Calculated properties

At the r2SCAN level, Ca2PdZrO6 in Pmma shows an E_f of -2.60 eV atom⁻¹. At the optB88-vdW level, Hf2MnRh in P4/mmm (remark: doubtful: it includes the strain energy of another functional's geometry) shows an E_f of -0.62 eV atom⁻¹. According to rev-vdW-DF2, PtSe2 in P21/c has an E_f of -0.24 eV atom⁻¹. According to PBEsol, ScO in P63/mmc has an E_f of -3.06 eV atom⁻¹. At the MS2 level, KAlSe2 in I-42d (remark: doubtful: it includes the strain energy of another functional's geometry) shows an E_f of -1.21 eV atom⁻¹. At the r2SCAN level, CaNiAl in Pnma shows an E_f of -0.34 eV atom⁻¹. According to HSE06, CaV2O6 in P4/mmm has an E_f of -2.48 eV atom⁻¹. Experiment gives CaV2O6 (C2/m) a formation enthalpy of -2335.5 kJ/mol (298 K). According to r2SCAN+rVV10, kesterite-type Cu2ZnSnSe4 has an E_f of -0.46 eV atom⁻¹. In the lab, it shows a formation enthalpy of -392 kJ/mol (calorimetry of direct synthesis from the elements).